Computed values

Calculations on dolomite (CaMgC2O6) with GGA-PBEsol yield a frequency of the lowest Γ-point optical mode (negative values denote imaginary frequencies) of 151.0 cm⁻¹, a mean κ_lat (T = 300 K) of 6.951 W/mK, a lattice thermal conductivity perpendicular to the c axis at 300 K of 7.371 W/mK, a lattice thermal conductivity parallel to c (300 K) of 6.110 W/mK and an average κL at 300 K (isotopically pure) of 6.994 W/mK. As measured, CaMgC2O6 (R-3) has a thermal conductivity of 5.1 W/(m K) (polycrystal, 308 K, measured on a machined disk), a thermal conductivity of 4.7 W/(m K) (dolomite, single crystal, in the basal plane, 298 K) and a thermal conductivity of 4.3 W/(m K) (dolomite, single crystal, along c, 298 K).
With SevenNet-l3i5 (machine-learned potential), we obtain for Ca4N2ClI (R-3m) (-2.4% biaxial strain in the (11-20) plane) a frequency of the lowest Γ-point optical mode (negative values denote imaginary frequencies) of 59.80 cm⁻¹.
Calculations on Ta4NiCo (I422) (under uniaxial strain of +1.5% in the [001] direction) with EAM (force field) yield a frequency of the lowest Γ-point optical mode (negative values denote imaginary frequencies) of 68.96 cm⁻¹.
With GGA-PBEsol, we obtain for ZrTiAg (P4/nmm) a frequency of the lowest Γ-point optical mode (negative values denote imaginary frequencies) of 78.58 cm⁻¹, a basal-plane ρe-ph at 300 K of 27.39 uOhm cm, a phonon contribution to the c-axis resistivity at 300 K of 33.75 uOhm cm, an electron-phonon coupling constant λ of 0.425 and an electron mean free path (EMFP) at 300 K of 5.330 nm.
With GGA-PBEsol, we obtain for Ge2Sn5Si (Cmm2) (-3% biaxial strain in the (001) plane) a frequency of the lowest Γ-point optical mode (negative values denote imaginary frequencies) of 36.29 cm⁻¹.
Calculations on SrLaKSSe2 (Cmcm) with PET-OMAD-S (machine-learned potential) yield a frequency of the lowest Γ-point optical mode (negative values denote imaginary frequencies) of 30.34 cm⁻¹.
With PBE0, we obtain for K2NiF4-type Ca2SiO4 (+2% (100) biaxial strain, out-of-plane dimension fixed) a frequency of the lowest Γ-point optical mode (negative values denote imaginary frequencies) of 181.0 cm⁻¹.
Calculations on D022 MoNi3 (I4/mmm) with EAM (force field) yield a frequency of the lowest Γ-point optical mode (negative values denote imaginary frequencies) of 139.5 cm⁻¹.
Calculations on HfGa2 (Cmcm) with MACE-MPA-0 (machine-learned potential) yield a frequency of the lowest Γ-point optical mode (negative values denote imaginary frequencies) of 71.49 cm⁻¹.
Calculations on CuAl2-type Ta2Ni ((100) biaxial strain, ε = +1%) with SevenNet-l3i5 (machine-learned potential) yield a frequency of the lowest Γ-point optical mode (negative values denote imaginary frequencies) of 82.05 cm⁻¹.
Calculations on KCd2AlS4 (I-42m) with PET-OMat-S+D3(BJ) (machine-learned potential) yield a frequency of the lowest Γ-point optical mode (negative values denote imaginary frequencies) of 68.55 cm⁻¹.
With GGA-PBEsol, we obtain for ZrMo2O8 (Pmn21) (+1% uniaxial strain along [001]) a frequency of the lowest Γ-point optical mode (negative values denote imaginary frequencies) of 29.45 cm⁻¹, an ε∞ (isotropic average) of 3.746 and an orientationally averaged refractive index in the long-wavelength limit of 1.935.
With PET-OMAD-S (machine-learned potential), we obtain for CdZn2STe2 (C222) a frequency of the lowest Γ-point optical mode (negative values denote imaginary frequencies) of 21.34 cm⁻¹.
With rVV10, we obtain for monoclinic NO2 (P2_1/c) (at 4 GPa) a frequency of the lowest Γ-point optical mode (negative values denote imaginary frequencies) of 64.18 cm⁻¹.
Calculations on Au3Cu5 (Cmmm) (at 12 GPa) with PET-MAD-S 1.6 (machine-learned potential) yield a frequency of the lowest Γ-point optical mode (negative values denote imaginary frequencies) of 68.68 cm⁻¹.
With HSE, we obtain for Ni3Al (Fm-3m) a frequency of the lowest Γ-point optical mode (negative values denote imaginary frequencies) of 197.2 cm⁻¹.
With PET-MAD-S 1.6 (machine-learned potential), we obtain for Mg3Cd2HgTe6 (P3m1) a frequency of the lowest Γ-point optical mode (negative values denote imaginary frequencies) of 18.78 cm⁻¹, a mean κ_lat (T = 300 K) of 2.730 W/mK, a lattice thermal conductivity perpendicular to the c axis at 300 K of 3.102 W/mK, a lattice thermal conductivity parallel to c (300 K) of 1.986 W/mK and an average κL at 300 K (isotopically pure) of 2.786 W/mK.
With rVV10, we obtain for HfSnPt2Se8 (P2/m) a frequency of the lowest Γ-point optical mode (negative values denote imaginary frequencies) of -61.74 cm⁻¹.
With PET-MAD-S 1.6 (machine-learned potential), we obtain for Nb4AlC2P (P-6m2) a frequency of the lowest Γ-point optical mode (negative values denote imaginary frequencies) of 102.8 cm⁻¹.
Calculations on HfRh2Al5 (Cm) with PET-OMAD-S (machine-learned potential) yield a frequency of the lowest Γ-point optical mode (negative values denote imaginary frequencies) of 51.06 cm⁻¹.
Calculations on Zr2SnS2Se4 (P3m1) (+2.4% axial strain along [11-20] at fixed cross-section) with r2SCAN+D3(BJ) yield a frequency of the lowest Γ-point optical mode (negative values denote imaginary frequencies) of 20.10 cm⁻¹.
Calculations on Pb2Sn2Se2STe (Cm) ((001) biaxial strain, ε = +3%) with HSE (remark: doubtful: the cells may differ in a second way, such as a distortion that only some of them made, so their differences needn't come from the stated change) yield a frequency of the lowest Γ-point optical mode (negative values denote imaginary frequencies) of -45.60 cm⁻¹.
With HSE, we obtain for In2C3N6 (C2/m) (under uniaxial strain of -1.5% in the [100] direction) a frequency of the lowest Γ-point optical mode (negative values denote imaginary frequencies) of 77.12 cm⁻¹.
Calculations on Ba2MnH7 (Cm) (in the Ba2ReH7 lattice) with HSE yield a frequency of the lowest Γ-point optical mode (negative values denote imaginary frequencies) of 27.07 cm⁻¹.
Calculations on Sc2HfN3 (I4/mmm) with r²SCAN yield a frequency of the lowest Γ-point optical mode (negative values denote imaginary frequencies) of 180.3 cm⁻¹.
With GGA-PBEsol, we obtain for Ca2NiAuN (P4/mmm) a frequency of the lowest Γ-point optical mode (negative values denote imaginary frequencies) of 47.04 cm⁻¹, a basal-plane ρe-ph at 300 K of 30.62 uOhm cm, a phonon contribution to the c-axis resistivity at 300 K of 8.080 uOhm cm, an electron-phonon coupling constant λ of 0.177 and an electron mean free path (EMFP) at 300 K of 14.18 nm.
With GGA-PBEsol, we obtain for GaAl4As5 (I-4m2) a frequency of the lowest Γ-point optical mode (negative values denote imaginary frequencies) of 64.12 cm⁻¹, an ε∞ (isotropic average) of 10.22 and an orientationally averaged refractive index in the long-wavelength limit of 3.197.
With LDA, we obtain for TiRuAl2 (P-6m2) a frequency of the lowest Γ-point optical mode (negative values denote imaginary frequencies) of 139.2 cm⁻¹.
Calculations on Sr2CaPbTe4 (P2/m) (under uniaxial strain of +0.5% in the [001] direction) with HSE yield a frequency of the lowest Γ-point optical mode (negative values denote imaginary frequencies) of 41.05 cm⁻¹.
With GGA-PBEsol, we obtain for SrPbF6 (R-3) (+4.5% shear strain between [1-100] and [11-20]) a frequency of the lowest Γ-point optical mode (negative values denote imaginary frequencies) of 25.50 cm⁻¹, an ε∞ (isotropic average) of 2.061 and an orientationally averaged refractive index in the long-wavelength limit of 1.436.
With PET-OMat-S (machine-learned potential), we obtain for YSc5Al4 (P4/mmm) a frequency of the lowest Γ-point optical mode (negative values denote imaginary frequencies) of 79.26 cm⁻¹.
With HISS, we obtain for MgIrZn2 (P4/mmm) a frequency of the lowest Γ-point optical mode (negative values denote imaginary frequencies) of 127.3 cm⁻¹.